Calculated properties

Q: What does r2SCAN give for bixbyite Yb2O3?
A: The E_above_hull is 0.0 meV atom⁻¹, the cohesive energy Ec is 5.98 eV/atom, the density is 9.29 g/cm³ and the E_form (SOC) is -3.517 eV/atom.
Experimentally, Yb2O3 (Ia-3) has a density of 9.18 g/cm³ and a formation enthalpy of -1810 kJ/mol, or -3.76 eV/atom (C-type cubic (bixbyite), 298 K).

Q: What does SCAN give for BiPS4 (Ibca)?
A: The average volume per atom is 24.6 Å³/atom.
When it is measured, the volume is 24.13 Å³/atom (diffraction).

Q: What does r2SCAN give for Mn3Al2Si3 (P-1)?
A: The formation enthalpy is -0.24 eV/atom.

Task: estimate the r2SCAN result for Ca2Au2Sn (C2/c).
Answer: calcium electric field gradient (Vzz) 0.95 ×10²¹ V/m², asymmetry parameter η of the Ca EFG tensor 0.51, absolute value of the nuclear quadrupole coupling constant of calcium 0.936 MHz, max. NQR freq. (Ca) 0.195 MHz, tin electric field gradient (Vzz) 4.66 ×10²¹ V/m² and asymmetry parameter η of the Sn EFG tensor 0.03

Task: estimate the r2SCAN result for La5Zn4Sn (P4/mmm).
Answer: magnetic moment 0.00 Bohr magnetons per atom

Task: estimate the HSE06 + spin-orbit coupling result for holes in perovskite YScO3.
Answer: Seebeck coefficient at 300 K and a carrier concentration of 1e+18 cm⁻³ 568 uV/K, Seebeck coefficient at 300 K and a carrier concentration of 1e+19 cm⁻³ 372 uV/K, Seebeck coefficient at 300 K and a carrier concentration of 1e+20 cm⁻³ 189 uV/K and Seebeck coefficient at 300 K and a carrier concentration of 1e+21 cm⁻³ 74 uV/K

Task: estimate the PBEsol result for Au2GeSb (R3m) (remark: without LO-TO splitting).
Answer: highest optical phonon frequency at Γ 140 cm⁻¹

Task: estimate the r2SCAN+rVV10 result for Ba4PtN (C2/m).
Answer: Bader volume averaged over Ba sites 44.0 Å3, Bader volume averaged over Pt sites 41.5 Å3 and Bader volume averaged over N sites 21.2 Å3